Compound & Symmetry & Case & measured & Method & Remark & Volume [Å³ per atom] \\
\hline
HfNiGa$_{2}$ & Cmcm, #63 & - & HfNiGa2 (I4mm): volume 15.16 Å³/atom (diffraction) & r2SCAN meta-GGA & - & 15.0 \\
MnFe$_{3}$N$_{4}$ & Pmc2$_{1}$, #26 & - & - & r2SCAN meta-GGA & - & 11.0 \\
V$_{3}$Ru$_{3}$Pt$_{2}$ & Pmmm, #47 & - & - & r2SCAN meta-GGA & - & 13.9 \\
TeSe2 & C2 & -0.75% biaxial strain in the (010) plane & - & PET-OMAD-S+D3(BJ) (machine-learned potential) & doubtful: it relaxed to a cell whose proportions differ from the given one's by over 8% & 24.0 \\